DFT results

Task: estimate the r2SCAN+rVV10 result for scandium hydroxide (Sc(OH)₃) (R3̄, rhombohedral).
Answer: calculated smallest direct band-gap energy Eg,dir 5.74 eV

Q: What does r2SCAN meta-GGA give for NiK₂Se₂ (Ibam, orthorhombic)?
A: The calculated smallest direct band-gap energy Eg,dir is 0.88 eV.

Q: What does HSEsol give for Cu2CdHfTe4 (P-42m)?
A: The calculated smallest direct band-gap energy Eg,dir is 2.36 eV, the calculated band-gap energy (incl. SOC) is 2.17 eV, the crystallographic density Dx is 6.59 g/cm3 and the energy relative to competing phases is 47 meV/atom.

Task: estimate the HSE06 hybrid DFT result for PbSn2ClF5 (Cm).
Answer: calculated smallest direct band-gap energy Eg,dir 4.48 eV

Task: estimate the r2SCAN meta-GGA result for IrCaF₆ (R3̄, rhombohedral).
Answer: calculated smallest direct band-gap energy Eg,dir 0.59 eV

Task: estimate the DFT (PBE) result for CsMgVO4 (P63).
Answer: calculated smallest direct band-gap energy Eg,dir 3.79 eV

As measured, In0.75Ga0.25P (P63mc) has a band gap of 1.6 eV (nanostructure, 10 K, photoluminescence assigned to band-to-band emission).
Task: estimate the HSE06 hybrid DFT result for GaIn₃P₄ (P4̄3m, cubic).
Answer: calculated smallest direct band-gap energy Eg,dir 1.58 eV and crystallographic density Dx 4.60 g/cm3

Task: estimate the r2SCAN+U result for K2MoCl6 (Fm-3m).
Answer: calculated smallest direct band-gap energy Eg,dir 1.40 eV

Q: What does DFT (PBE) give for MgSr₂TeO₆ (P2₁/c, monoclinic)?
A: The calculated smallest direct band-gap energy Eg,dir is 2.50 eV.

Task: estimate the HSE06 hybrid DFT result for elpasolite cesium sodium scandium chloride.
Answer: calculated smallest direct band-gap energy Eg,dir 5.54 eV

Q: What does HSE06 hybrid DFT give for Co2UO6 (P-31m)?
A: The calculated smallest direct band-gap energy Eg,dir is 2.50 eV.

In experiments on AgCuS (room-temperature orthorhombic (beta), Cmc21), the band gap is 0.9 eV (optical diffuse reflectance).
Q: What does HSE06 hybrid DFT give for AgCuS (Cmcm)?
A: The calculated smallest direct band-gap energy Eg,dir is 1.03 eV.